P4/mmm Sr2Nb5O9(001) on Imma SiB3(010) by r2SCAN+rVV10 (remark: this method failed a lab check: work of separation) -> work of separation 1.59 J/m²
Li5Rb2B7O14 in Ama2 by DFT (r2SCAN) -> volume 10.9 Å³ per atom [lab value: volume = 10.79 Å³/atom (296 K, diffraction)]
hexagonal Zr2InN(0001)/tetragonal tribarium silicate (110) by r2SCAN+rVV10 -> shortest distance across 2.10 Å, interface dipole 4.00 eV
Ba6SeS3Br2 in C2/m by r2SCAN+rVV10 -> resistivity times mean free path along worst axis 33.4 ×10⁻¹⁶ Ω m²
CaB2C2 in I4/mcm, 300 K by DFT (r2SCAN) -> frequency below which heat is carried in 100 nm grains (50%) 296 cm-1, frequency below which heat is carried in 100 nm grains (90%) 702 cm-1
MgSiAsP in Cc by r2SCAN+SOC -> undoped Seebeck coefficient with scattering by density of states (900 K) -774 μV/K
Cs2Ag2Br5 in P4/mmm by r2SCAN+rVV10 -> states at the Fermi level per eV per atom of its element (Ag 4d) 0.30, states at the Fermi level per eV per atom of its element (Br 4p) 0.27
CsAlF4 (cesium tetrafluoroaluminate) in P-62m by DFT (r2SCAN) -> nearest neighbours (Al–F) 1.75 Å, nearest neighbours (Cs–F) 3.12 Å